Computed values

calcium molybdate (CaMoO4) (I4_1/amd)
functional: DFT-r2SCAN
heat capacity at constant volume (50 K): 24.0 J/(mol K)
heat capacity at constant volume (100 K): 58.8 J/(mol K)
heat capacity at constant volume (200 K): 96.0 J/(mol K)
heat capacity at constant volume (298 K): 113.4 J/(mol K)
heat capacity at constant volume (600 K): 136.2 J/(mol K)
heat capacity at constant volume (1000 K): 144.6 J/(mol K)
experiment: CaMoO4 (I41/a): heat capacity = 115 J/(mol K) (298.15 K, low-temperature calorimetry)

Y6Al2O (Fm-3m)
functional: DFT-PBEsol
lowest optical phonon frequency at Γ (imaginary shown as negative): 50.35 cm^-1
orientation-averaged linear thermal expansion coefficient αL(300 K): 10.76 10⁻⁶/K
average Grüneisen parameter at 300 K: 1.283
Cp(300 K): 218.97 J/(mol K)
entropy at 298.15 K: 316.62 J/(mol K)

MgMnVF6 (P4_2nm)
functional: r2SCAN+U
50 K vibrational entropy: 10.8 J/(mol K)
100 K vibrational entropy: 47.7 J/(mol K)
200 K vibrational entropy: 131.4 J/(mol K)
298 K vibrational entropy: 200.7 J/(mol K)
600 K vibrational entropy: 343.8 J/(mol K)
1000 K vibrational entropy: 455.4 J/(mol K)

RuAsSe (P2_1/c)
functional: DFT-PBEsol
lowest optical phonon frequency at Γ (imaginary shown as negative): 114.8 cm^-1
orientation-averaged linear thermal expansion coefficient αL(300 K): 6.489 10⁻⁶/K
average Grüneisen parameter at 300 K: 1.391
Cp(300 K): 68.88 J/(mol K)
entropy at 298.15 K: 80.16 J/(mol K)

HfTi2AlN (Cmcm)
functional: DFT-r2SCAN
hull distance: 0.0 meV/atom
E_coh per atom: 5.90 eV/atom
density of states at the Fermi level: 0.45 per eV per atom
band value of the electronic specific heat coefficient: 5.35 mJ/(mol K²)
theoretical density: 7.10 g/cm^3
energy of formation including the spin-orbit interaction: -1.076 eV/atom

CaNi4Sb2 (P4_2/mnm)
functional: PBEsol+DMFT
γ: 22.617 mJ/(mol K²)

TaCo5 (P-62m)
functional: PBEsol+DMFT
γ: 49.422 mJ/(mol K²)

Rb3Y2PaS6 (C2/m)
functional: r2SCAN+rVV10
hull distance: 35 meV/atom
E_coh per atom: 5.05 eV/atom
density of states at the Fermi level: 0.50 per eV per atom
band value of the electronic specific heat coefficient: 14.0 mJ/(mol K²)
theoretical density: 4.38 g/cm^3
energy of formation including the spin-orbit interaction: -2.006 eV/atom

Ga2Sn2Bi (P4/mbm)
functional: r2SCAN+rVV10
hull distance: 160 meV/atom
E_coh per atom: 2.95 eV/atom
density of states at the Fermi level: 0.43 per eV per atom
band value of the electronic specific heat coefficient: 5.10 mJ/(mol K²)
theoretical density: 7.92 g/cm^3
energy of formation including the spin-orbit interaction: 0.156 eV/atom

CoNi2Cu (P4/mmm)
functional: DFT-r2SCAN
hull distance: 35 meV/atom
E_coh per atom: 4.46 eV/atom
density of states at the Fermi level: 0.74 per eV per atom
band value of the electronic specific heat coefficient: 7.00 mJ/(mol K²)
theoretical density: 9.25 g/cm^3

Co2Ni4Ga2C (P4/mmm)
functional: DFT-r2SCAN
hull distance: 76 meV/atom
E_coh per atom: 4.74 eV/atom
density of states at the Fermi level: 0.23 per eV per atom
band value of the electronic specific heat coefficient: 4.86 mJ/(mol K²)
theoretical density: 8.77 g/cm^3

HoBi2O4Cl (P4/mmm)
functional: DFT-r2SCAN
heat capacity at constant volume (50 K): 47.2 J/(mol K)
heat capacity at constant volume (100 K): 93.6 J/(mol K)
heat capacity at constant volume (200 K): 145.6 J/(mol K)
heat capacity at constant volume (298 K): 169.6 J/(mol K)
heat capacity at constant volume (600 K): 191.2 J/(mol K)
heat capacity at constant volume (1000 K): 196.0 J/(mol K)

Ni4Cu3 (I4/mmm), (001) in-plane biaxial strain of +0.75%
functional: PBEsol+DMFT
γ: 64.834 mJ/(mol K²)

Sc2RhAl3 (P63/mmc)
functional: DFT-r2SCAN
hull distance: 0.0 meV/atom
E_coh per atom: 4.86 eV/atom
density of states at the Fermi level: 0.31 per eV per atom
band value of the electronic specific heat coefficient: 4.44 mJ/(mol K²)
theoretical density: 4.42 g/cm^3

Ca2TiIr3 (P6_3/mmc)
functional: DFT-r2SCAN
hull distance: 0.0 meV/atom
E_coh per atom: 5.70 eV/atom
density of states at the Fermi level: 0.78 per eV per atom
band value of the electronic specific heat coefficient: 11.04 mJ/(mol K²)
theoretical density: 10.79 g/cm^3
energy of formation including the spin-orbit interaction: -0.655 eV/atom

LaAgAu (Pmma)
functional: DFT-r2SCAN
hull distance: 20 meV/atom
E_coh per atom: 4.02 eV/atom
density of states at the Fermi level: 0.76 per eV per atom
band value of the electronic specific heat coefficient: 5.37 mJ/(mol K²)
theoretical density: 9.99 g/cm^3
energy of formation including the spin-orbit interaction: -0.630 eV/atom